{"formula": "NaNi2O4", "sg": "Imma", "xc": "Boltzmann equation in r2SCAN+U", "remark": "without scattering by spins", "lattice thermal conductivity anisotropy κ_max/κ_min at room temperature (r2SCAN+U)": 1.7, "r2SCAN+U phonon thermal conductivity at room temperature in the direction of poorest heat conduction [W/mK]": 5.93, "orientation-averaged phonon thermal conductivity at room temperature from r²SCAN+U Boltzmann transport calculations [W/mK]": 7.64}
{"formula": "U2Co3Al9", "sg": "Cmcm", "xc": "r²SCAN", "Fermi velocity (RMS average) [10⁵ m/s]": 1.33, "ħω_p,a [eV]": 0.56, "plasma frequency along the b axis [eV]": 1.12, "c-axis plasma frequency [eV]": 0.99}
{"formula": "Ba2SnF8(010)", "sg": "No. 12", "case": "terminated by 2 F, with Ba2SnF4 beneath", "xc": "r²SCAN", "out-of-plane displacement of outer fluorine atoms (positive away from the slab centre) [Å]": -0.12}
{"formula": "Pt3RhTe8", "sg": "No. 166", "xc": "r2SCAN+rVV10", "platinum 5d occupation number per atom": 8.8, "occupied Pt 5d band center relative to the Fermi level [eV]": -4.11, "rhodium 4d occupation number per atom": 8.3, "occupied Rh 4d band center relative to the Fermi level [eV]": -2.67, "tellurium 5s occupation number per atom": 1.9, "occupied Te 5s band center relative to the Fermi level [eV]": -11.57}
{"formula": "1L-PtTe2/1L-MoTe2", "xc": "r2SCAN+rVV10 with HSE06 band edges", "remark": "this method failed a lab check: barrier for holes", "ΔEv (MoTe2 relative to PtTe2) [eV]": -0.611}
{"formula": "Sr2ZrIrO6", "sg": "No. 87", "xc": "r²SCAN", "Sr-site Vzz [×10²¹ V/m²]": -3.66, "electric field gradient asymmetry η at the strontium nucleus": 0.00, "size of the Sr NMR quadrupolar coupling CQ [MHz]": 27.0, "frequency of the uppermost Sr NQR line [MHz]": 4.50, "Zr-site Vzz [×10²¹ V/m²]": 0.16, "electric field gradient asymmetry η at the zirconium nucleus": 0.00}
{"formula": "RbPt3AlO8", "sg": "Cm", "xc": "r²SCAN", "electron DOS effective mass [m0]": 6.6, "effective density of states in the conduction band at room temperature [per cm³]": 4.2e+20, "energy separation between the two lowest conduction bands [eV]": 0.20, "effective hole mass [m0]": 2.9, "density of states effective mass of holes [m0]": 3.7, "valence-band effective DOS at room temperature [per cm³]": 1.8e+20}
{"formula": "Ga4AsP3", "sg": "P-43m", "case": "Eu on Ga's site", "xc": "r2SCAN with HSE06 band edges", "ZPL of the conduction-band-to-defect transition (initial charge state 0) [eV]": 1.01, "lattice reorganization energy λ (e⁻ capture, initial q = 0) [eV]": 0.11, "mean phonon energy of the q → q − 1 electron-capture transition with q = 0 [meV]": 22, "classical energy barrier to non-radiative electron capture by the defect in charge state 0 [eV]": 1.89, "peak emission energy Eem for electron capture at charge 0 (if radiative) [eV]": 0.90, "luminescence band width at room temperature for capture of an electron by the defect with charge 0 [eV]": 0.18}
{"formula": "Ba2Ca", "sg": "I4/mmm", "xc": "r²SCAN", "E_coh [eV per atom]": 2.04, "ρ [g/cm³]": 2.95}
{"formula": "Ag2Zn3F8", "sg": "C2/m", "case": "F vacancy, site 8j at 0.1 0.22 0.19, in the growth that favours it most", "xc": "r2SCAN with HSE06 band edges", "defect formation energy E^f for a mid-gap Fermi level [eV]": 1.30}
{"formula": "Cs2RbI3", "sg": "No. 164", "xc": "r2SCAN shifted to the HSE06 gap with spin–orbit coupling", "long-wavelength index of refraction": 1.70, "electronic part of the relative permittivity (εel)": 2.89, "real part of the complex refractive index at 589 nm": 1.74, "long-wavelength Δn": 0.002, "birefringence at a wavelength of 589 nm": 0.002, "Abbe no.": 26}
{"formula": "chromium(III) selenide", "sg": "No. 163", "measured": "Cr2Se3 (R-3): ordered moment 2.6 μB (for Cr, 6.5 K, quoted from the magnetic structure study of Adachi et al.)", "xc": "vdW-DF2", "D(E) averaged from about 0.4 eV below to about 0.4 eV above EF [states/eV per atom]": 0.282, "spin polarization near the Fermi level [%]": 78.82, "maximum local spin moment [μ_B]": 2.998}